Within r²SCAN, GaTiN2 (space group R3m) is found to have a volume per atom of 10 Å³/atom.
C14H8Se2 (space group P21/c) (at 6 GPa) was studied in PET-OMAD-S+D3(BJ) (machine-learned potential), where its volume per atom equals 9 Å³/atom. Measurements on C14H8Se2 (P21/c) at ambient pressure find a volume of 12.07 Å³/atom (298 K, diffraction).
The (20-1) surface of Ge3As2P (space group C2/m) was studied in r²SCAN, where its surface energy equals 0.0 J m⁻².
Within r²SCAN, In2TeSe2 (space group I41md) is found to have a powder d_eff of 6.66 pm/V, a largest second-harmonic generation d coefficient for all-parallel polarisations of 15.8 pm/V and a Miller's delta of 0.055 pm/V.